Crystal; Space group; System; experimental value; Method; Remark; Result
trigonal NaTlNpCl6; P-31c, #163; -; -; r2SCAN+rVV10; -; "E_hull 19 meV atom⁻¹; cohesive energy E_c 3.79 eV per atom; ρ 4.01 g/cc; ΔH_f (incl. SOC) -1.959 eV per atom"
monoclinic BiInO4; P2/c, #13; -; -; DFT-HSE06; -; computed band-gap energy 1.11 eV
hexagonal Mg3Pd2PtIn3; P-62m, #189; -; -; DFT-r2SCAN; -; "interband ε_2 at 0.5 eV 81; interband ε_2 at 0.75 eV 53; interband ε_2 at 1 eV 49; interband ε_2 at 1.25 eV 38; interband ε_2 at 1.5 eV 28; interband ε_2 at 2 eV 16"
orthorhombic GdAlO3(100) with a post-perovskite CaPtO3(110) overlayer; -; -; -; r2SCAN+rVV10; -; "W_sep 3.88 J m-2; minimum atom–atom distance between film and substrate 1.98 Å; interface dipole potential step ΔV -0.64 eV"
tetragonal Ta2Ni9Au; P4/mmm, #123; -; -; DFT-r2SCAN; -; "resistivity–mean free path product along the worst axis 60.3 ×10⁻¹⁶ Ω m²; current spin polarization -4 %"
trigonal aluminum orthovanadate; P3121, #152; -; -; r2SCAN+D4; -; total magnetic moment per atom 0.00 μB per atom
Sc2ZnAl3; P63/mmc; -; -; DFT-PBEsol; -; "lowest ω_opt(Γ) (< 0 if imaginary) 102.7 cm⁻¹; ρ_ph(300 K) in the ab plane 38.29 μΩ·cm; phonon-induced electrical resistivity in the c direction at 300 K 23.43 μΩ·cm; λ_ep 0.406; 300 K electron mean free path 4.368 nm"
In4B2As3Sb3; P3m1; -; -; DFT-PBEsol; -; compression modulus 54 GPa
orthorhombic La-4310; Cmce, #64; -; -; r2SCAN+U; -; total magnetic moment per atom 0.24 μB per atom
tetragonal CsLaTe4; P4/nbm, #125; -; -; r2SCAN+rVV10; -; "VBM-referenced center of mass of the occupied Te 5s partial DOS -11.03 eV; number of electrons in occupied 5p states per Te atom 4.4; VBM-referenced center of mass of the occupied Te 5p partial DOS -2.52 eV"
monoclinic NiSiSe3; C2/m, #12; T = 600 K; -; r2SCAN+rVV10; -; "a-axis lattice thermal conductivity 0.51 W/(m·K); lattice thermal conductivity along [010] 12 W/(m·K); lattice thermal conductivity along the c axis 0.58 W/(m·K)"
Cs6AlSb3; P21/m; -; -; r2SCAN+rVV10; -; "effective electron mass at 15° to the a* axis 0.39 m₀; electron effective mass in a direction tilted 15 degrees from the c axis 0.51 m₀; effective mass of electrons along the crystallographic b axis 1.1 m₀"
covellite cupric sulfide; -; -; CuS (P63/mmc): plasma energy 4.5 eV (nanostructure, Drude fit); DFT-r2SCAN; -; "plasma energy ħω_p 3.43 eV; root-mean-square Fermi velocity 5.19 ×10⁵ m/s; ρ_0 × λ 21.9 ×10⁻¹⁶ Ω m²; minimum plasma frequency 1.47 eV; ω_p,max 4.07 eV; ρλ product along the best axis 15.6 ×10⁻¹⁶ Ω m²"
tetragonal ordered Mg0.5Hg0.5SiAs2(101) surface; I-4, #82; top layer half a plane of Hg, then As, from the bulk band edges; -; DFT-HSE06; -; surface EA 3.74 eV
rhombohedral CaAu4ZnAl2; R-3m, #166; -; -; DFT-r2SCAN; -; density of states at the Fermi level with spin-orbit coupling 0.31 per eV per atom
monoclinic LaTa3O9; C2/m, #12; mobile electrons; -; HSE06 + SOC; -; peak thermoelectric power factor per relaxation time at 300 K for a thermopower magnitude of 100 μV/K or more 9.3 ×10¹⁰ W/(m K² s)
tetragonal FeCoAl2; I4/mmm, #139; -; -; DFT-r2SCAN; -; "interband ε_2 at 0.5 eV 14; interband ε_2 at 0.75 eV 19; interband ε_2 at 1 eV 23; interband ε_2 at 1.25 eV 32; interband ε_2 at 1.5 eV 26; interband ε_2 at 2 eV 20"
tetragonal Sc2Co; I4/mcm, #140; start: PBEsol; -; G0W0@PBEsol; -; "G_0W_0(PBEsol) QP spectral weight Z at the Fermi energy 0.64; G0W0/PBEsol relative band narrowing at E_F 3 %; width of the occupied bands in PBEsol-based single-shot GW 6.56 eV"
tetragonal ordered MgSn0.5Si0.5P2; I-4, #82; neutral P vacancy defect, P-rich conditions; -; DFT-r2SCAN; -; "defect formation energy without geometry optimisation 3.00 eV; change in net magnetisation 1 Bohr magnetons"
Mn7SiO12; I41/acd; -; -; revPBE+D3; D3 may have made this false; computed band-gap energy 0.25 eV
Y6RuTe5; C2/m; -; -; DFT-HSE06; -; computed band-gap energy 0.00 eV
tetragonal Bi2Cu2O2SeS; P4mm, #99; hole transport; -; HSE06 + SOC; -; "Seebeck coefficient at 600 K and a carrier concentration of 1e+18 cm⁻³ 714 μV/K; Seebeck coefficient at 600 K and a carrier concentration of 1e+19 cm⁻³ 520 μV/K; Seebeck coefficient at 600 K and a carrier concentration of 1e+20 cm⁻³ 326 μV/K; Seebeck coefficient at 600 K and a carrier concentration of 1e+21 cm⁻³ 154 μV/K"
monoclinic InRuO4; P2/c, #13; -; -; r2SCAN with the gap of HSE06, with independent particles; -; "Im(ñ) of the film at 365 nm 1.06; refractive index n of the film at 365 nm 2.49"
orthorhombic Y7Ru2Te2; Imm2, #44; -; -; DFT-HSE06; -; atomic volume 26.8 Å3/atom